We ran r2SCAN+rVV10 with HSE06 band edges on P63mc BeO(11-20) on Fm-3m RbCl(110) and found that its valence offset (film less substrate) is -0.36 eV and its conduction offset (film less substrate) is 2.94 eV. We ran r²SCAN on DyPd2Ga (Pnma) and found that its volume is 18.1 Å³ per atom. When Al on the Ca site (Al_Ca) in grossite (monocalcium dialuminate) is calculated with DD-RSH-CAM (remark: further charges may be stable), the transition level above valence band (+1/-1) is 6.63 eV and the transition level below conduction band (+1/-1) is 1.65 eV. We ran GGA-PBEsol on the (001) surface of Mg5TiIr6 (Immm) (13.0 Å film) and found that its surface energy is 1.83 J/m². When Ti3AgN (Pm-3m) is calculated with r²SCAN, the electrons per atom (filled shells, Ti 3d) is 2.8, the band centre from the Fermi level (filled shells, Ti 3d) is -2.03 eV, the electrons per atom (filled shells, Ag 4d) is 9.7, the band centre from the Fermi level (filled shells, Ag 4d) is -5.33 eV, the electrons per atom (filled shells, N 2p) is 4.2 and the band centre from the Fermi level (filled shells, N 2p) is -5.49 eV. When NbS2 (niobium(IV) sulfide) (P-6m2) is calculated with r2SCAN+rVV10, the exfoliation energy is 14.0 meV/Å², the exfoliation energy is 45 meV/atom, the exfoliation energy from a better stacking is 22.3 meV/Å² and the layer ionisation energy is 6.33 eV. When Ag2Ni(BO3)2 (C2/m) is calculated with r2SCAN+U shifted to the HSE06 gap, the refractive index at 589 nm (at 5° from a) is 2.78, the refractive index at 589 nm (along b) is 3.35 and the refractive index at 589 nm (nearly perpendicular to the ab plane) is 1.86. When ordered Hf0.25Zr0.75 (Pmm2) is calculated with SOGGA, the volume is 22.2 Å³ per atom. We ran r²SCAN on Y3HfZn4 (P4/mmm) and found that its shear modulus is 41.2 GPa, its Young's modulus is 105 GPa, its Poisson ratio is 0.27, its density is 6.90 g/cm³, its hydrostatic bulk modulus is 76.3 GPa and its universal anisotropy index is 0.93. When the Zr2VAl3 (21-31) surface (R-3m) is calculated with GGA-PBEsol, the surface energy is 2.05 J/m². When hexagonal boron nitride is calculated with HSE06+D3, the volume is 9.0 Å³ per atom. Measurements on it find a volume of 9.04 Å³/atom (diffraction). We ran r2SCAN+rVV10 on CsKPdS2 (Imm2) and found that its mean electron effective mass is 1.20 electron masses. We ran HSE06 on the Se self-interstitial (Se_i) in ordered Cd0.25Zn0.75Se (P-43m) and found that its transition level above valence band (+1/0) is 0.44 eV and its transition level below conduction band (+1/0) is 1.66 eV. We ran r²SCAN on NdIr5 (P6/mmm) and found that its shear modulus is 98.2 GPa, its Young's modulus is 260 GPa, its Poisson ratio is 0.32, its density is 17.4 g/cm³, its hydrostatic bulk modulus is 245 GPa and its universal anisotropy index is 0.29. When Mn4Rh4CuIr3Si4 (P-43m) is calculated with HISS, the density of states within about 0.4 eV of the Fermi level is 0.209 states/eV per atom, the spin polarisation near the Fermi level is 36.81 % and the largest spin moment on one atom is 4.125 μB. We ran r2SCAN+U+rVV10 on PbCdMnCl6 (P-31c) and found that its net magnetic moment is 0.00 μB per atom. When Li3Ca3Bi2Sb (P-62m) is calculated with r2SCAN+rVV10, the electron mass (in the ab plane) is 0.96 m_e and the electron mass (along c) is 0.11 m_e. We ran GGA-PBEsol on Mg3Ir2Cu (Cmmm) and found that its volume is 14.7 Å³ per atom. When Rb2PaI4Br2 (C2/m) is calculated with r2SCAN+rVV10, the nearest neighbours (Pa–Br) is 2.77 Å, the nearest neighbours (Pa–I) is 3.04 Å and the nearest neighbours (Rb–Br) is 3.46 Å. When Ag4SnSb (P4/mmm) (+1.5% equibiaxial strain in (110)) is calculated with GGA-PBEsol, the lowest optical phonon at the zone centre (negative if imaginary) is 40.42 cm⁻¹. When Ti2Fe3Sn (P63/mmc) is calculated with r2SCAN + SOC, the orbital moments (spins along a, Sn) is 0.003 μB. We ran r²SCAN on Mg3Ag4Ga (Immm) and found that its nearest neighbours (Mg–Ag) is 2.86 Å and its nearest neighbours (Mg–Ga) is 2.88 Å. When Y2C3Sb (Cm) is calculated with r2SCAN+rVV10, the density is 5.11 g/cm³, the energy above competing phases is 95 meV/atom, the cohesive energy is 6.36 eV/atom and the states at Fermi level is 0.22 per eV per atom. We ran r2SCAN shifted to the HSE06 gap on K3PdF6 (P21/c) and found that its onset of direct absorption at 1 per μm is 2.90 eV, its calculated onset above band gap is 0.12 eV, its onset of direct absorption at 10 per μm is 5.98 eV, its direct absorption at 589 nm is 0.00 per μm and its efficiency of an ideal solar cell 0.5 μm thick by direct absorption is 1.1 %. We ran HSE06 on VOF2 (vanadium(IV) oxyfluoride) (Cc) and found that its sizes of the largest moments within atomic spheres (V) is 0.74 μB and its sizes of the largest moments within atomic spheres (O) is 0.12 μB. We ran GGA-PBEsol on IrNiSi4 (R-3m) (uniaxial strain ε = +1.6% along [0001]) and found that its calculated band gap is 0.00 eV. We ran r2SCAN+rVV10 on MgAl2Te4 (I-42m) (at 300 K) and found that its lattice thermal conductivity within one 100 nm grain (a) is 5.7 W/(m K), its lattice thermal conductivity within one 100 nm grain (b) is 5.7 W/(m K) and its lattice thermal conductivity within one 100 nm grain (c) is 2.0 W/(m K). We ran r²SCAN on ordered ZrPdAgIn0.5Al0.5 (P-4m2) and found that its field gradient Vzz (In) is 1.66 ×10²¹ V/m², its field gradient's asymmetry (In) is 0.00, its quadrupole coupling size (In) is 31.0 MHz, its highest NQR line (In) is 5.16 MHz, its field gradient Vzz (Al) is 0.32 ×10²¹ V/m² and its field gradient's asymmetry (Al) is 0.00. We ran r2SCAN shifted to the HSE06 gap + SOC on LiSb3O4I2 (Amm2) and found that its refractive index at long wavelengths is 2.59, its electronic permittivity is 6.71, its refractive index at 589 nm is 2.85, its birefringence at long wavelengths is 0.167, its birefringence at 589 nm is 0.241 and its onset of direct absorption at 1 per μm is 2.42 eV. When LiAgPuF6 (P-31c) is calculated with r²SCAN, the net magnetic moment is 0.44 μB per atom. We ran r²SCAN on Sr(BrO3)2 (Cc) and found that its strongest infrared line is 773 cm-1, its strongest infrared line's intensity is 461 km/mol, its total infrared intensity is 3190 km/mol and its highest polar longitudinal frequency is 874 cm-1. When ordered KAuSe1.5S0.5 (Amm2) is calculated with GGA-PBEsol, the longitudinal speed of sound in a polycrystal is 2.608 km/s, the transverse speed of sound in a polycrystal is 1.405 km/s and the elastic Debye temperature is 156.9 K.